[r²SCAN] ordered Cd₀.₅Zn₀.₅O (P3m1) (remark: signs depend on the cell's orientation): e15 coefficient = -0.67 C m⁻², e22 coefficient = 0.31 C m⁻², e31 coefficient = -0.51 C m⁻², e33 coefficient = 1.02 C m⁻²
[r²SCAN] Ca₄Sb₂O₉ (P3̄c1): magnetic moment per atom = 0.00 μ_B/atom
[r2SCAN with HSE06 band edges] Pb₂B₂O₅ (P1), thallium at the lead position (TlPb), site 1a at 0.57 0.95 0.86, in the growth that favours it most: ΔHf (EF = E_VBM + Eg/2) = 0.23 eV
[r²SCAN] InHfAu₂ (Fm3̄m): superconducting gap parameter Δ = 0.055 meV, London penetration depth λL = 42 nm, ξ = 2400 nm, Sommerfeld constant γ including the electron-phonon factor (1 + λ) = 3.7 mJ/(K² mol of formula units), N_↑(EF) + N_↓(EF) = 0.27 per eV per atom, ħΩ_p = 5.7 eV
[Boltzmann transport at a constant relaxation time (r2SCAN's bands fitted to HSE06's, with spin-orbit coupling)] ordered In₀.₈₇₅Al₀.₁₂₅As (F4̄3m), temperature: 900, bands: hse06: Seebeck coefficient S at 900 K and zero doping = -262 μV/K
[r2SCAN with HSE06 band edges] monoclinic YAM, aluminum vacancy defect (VAl), site 4e at 0.09 0.68 0.38, in the growth that favours it most: defect formation energy of the -3 charge state for EF at the valence band edge = 12.07 eV
[r2SCAN+rVV10] NH4ScF4 (Pnma): atomic volume = 10.4 Å^3/atom; vs observed: volume 10.73 Å³/atom (93 K, diffraction)
[PBEsol] ZrV3Co4Ge4 (Pm), on the lattice of V3WCo4Ge4: density of electronic states g(E) within roughly 0.4 eV on either side of the Fermi level = 0.833 states/eV per atom